With r2SCAN, we obtain for Be2PN3 [Cmc21] a largest Pockels coefficient of 0.81 pm/V, a largest n3r of 7.62 pm/V and a largest n3r over the permittivity along the field of 0.81 pm/V.
Calculations on MgS [P63/mmc] (on the lattice of MgSe) with HSE06+BSE yield a refractive index at 589 nm with excitons of 2.623. Measurements on unstrained MgS (Fm-3m) find a refractive index of 2.268 (at 589 nm, 298 K).
With HSE06 + spin-orbit coupling, we obtain for holes in Cd4ZnSe5 [R3m] a highest power factor over relaxation time (with a coefficient of at least 100 microvolt per K, 300 K) of 4.1 ×10¹⁰ W/(m K² s) and a highest power factor over relaxation time (with a coefficient of at least 100 microvolt per K, 600 K) of 16 ×10¹⁰ W/(m K² s).
With r2SCAN, we obtain for SrNi2In [R3m] a permittivity at 633 nm (ε1) of -7.8 and a permittivity at 633 nm (ε2) of 15.
With r2SCAN + spin-orbit coupling, we obtain for MnP2O7 [P-1] a magnetic anisotropy constant of 0.028 MJ/m³, a magnetic anisotropy energy of 0.021 meV per magnetic atom and a spin magnetisation of 0.29 T.
Calculations on K2BaRhO4 [I-4m2] with HSE06 yield a calculated least direct gap of 2.59 eV.
With r2SCAN+U, we obtain for Cu2CoB2O6 [P21/c] a formation energy of -1.74 eV/atom.
With SevenNet-l3i5 (machine-learned potential), we obtain for NiSc [Cmcm] a volume of 16.7 Å³/atom. When NiSc (Pm-3m) is measured, the volume is 15.94 Å³/atom (diffraction).